Ba3Zn5In2O11 (space group No. 216) by DFT (r2SCAN) → hydrostatic pressure coefficient of the energy gap 25.8 meV/GPa, calculated dE_g/d ln V -2.91 eV, calculated direct-gap volume deformation potential aV -2.91 eV, inverse volume compressibility 113 GPa
HgP2 (space group No. 194), (0001) face, terminated by half a layer of Hg, with P beneath, from the bulk band edges by hybrid DFT (HSE06) → surface electron affinity 4.42 eV
MnGeTeO6 (space group No. 149) by r2SCAN+U → nearest-neighbour bond length d(Ge–O) 1.90 angstrom, nearest-neighbour bond length d(Te–O) 1.93 angstrom, nearest-neighbour bond length d(Mn–O) 2.24 angstrom
CsCl-type VRu by DFT (PBEsol) → average volume per atom 13.1 Å^3/atom; vs measured: volume = 13.50 Å³/atom (diffraction)
Ag3Bi4O12 (space group No. 204) by DFT (r2SCAN) → electric field gradient Vzz at Ag 1.45 ×10²¹ V/m², asymmetry parameter of the electric field gradient at Ag 0.16, electric field gradient Vzz at Bi 9.49 ×10²¹ V/m², asymmetry parameter of the electric field gradient at Bi 0.00, unsigned quadrupole coupling constant (QCC) of Bi 96.8 MHz, highest pure quadrupole resonance frequency of bismuth 16.1 MHz
VNi14Si (space group P4/mmm) by r2SCAN + SOC → orbital magnetic moment of vanadium with spins along c -0.012 μB, m_orb(V) for M ∥ a -0.007 μB
ordered ZnHf0.5Zr0.5N2 (space group No. 26) by DFT (r2SCAN) → magnetization M 0.00 μB/atom
Sc2PTe2 (space group R-3m) by r2SCAN+rVV10 → Sc-3d N(EF) per eV per Sc atom 0.32, P-3p N(EF) per eV per P atom 0.12, Te-5s N(EF) per eV per Te atom 0.008, Te-5p N(EF) per eV per Te atom 0.76
Bi3Ga5O12 (space group No. 230), Ga-on-Bi antisite defect by r2SCAN with HSE06 band edges (remark: further charges may be stable) → ZPL position for hole capture by a center of charge -2 2.97 eV, dFC (hole capture, initial charge state -2) 1.53 eV, mean energy of the phonons coupled to hole capture by a centre of charge -2 39 meV, lower-bound estimate of the Huang–Rhys parameter S for hole trapping in charge state -2 39.3, classical barrier for nonradiative hole capture in charge state -2 0.34 eV, peak emission energy Eem for hole capture at charge -2 (if radiative) 1.44 eV
BAs(100) [F-43m]/RuIn3(001) [P42/mnm] junction by r2SCAN+rVV10 with HSE06 band edges → valence-band edge of BAs above that of RuIn3 -0.30 eV, conduction-band edge of BAs above that of RuIn3 0.89 eV
MnIr3 (space group No. 65) by DFT (r2SCAN) → magnetization M 0.00 μB/atom
LiTaOsSi (space group F-43m) by PET-OMat-S+D3(BJ) (machine-learned potential) → vL (polycrystal) 5.380 km/s, aggregate shear-wave velocity VS 2.970 km/s, elastic Debye temperature θD 412.8 K
SrGaAlSe4 (space group P4/nbm), (101) surface, 4.8 Å film by PBEsol+D3 → surface electron affinity 3.02 eV
Ba3Ga4Si2 (space group No. 12) by DFT (r2SCAN) → TCR at 300 K 0.35 % per K, resistivity ρ at T = 77 K 27 μΩ-cm, ρ_wire (8 nm, 300 K, best of three axes) 120 μΩ-cm, current-weighted MFP at 300 K 2.6 nm, Drude relaxation time at 300 K 6.1 fs, electronic contribution to the thermal conductivity at 300 K (Wiedemann–Franz law) 5.5 W/mK
Zn2HfO4 (space group No. 55) by hybrid DFT (HSE06) → calculated VBM–CBM gap 4.41 eV
KUO2(SO4)(OH)·H2O (space group No. 14) by DFT (r2SCAN) → calculated VBM–CBM gap 2.65 eV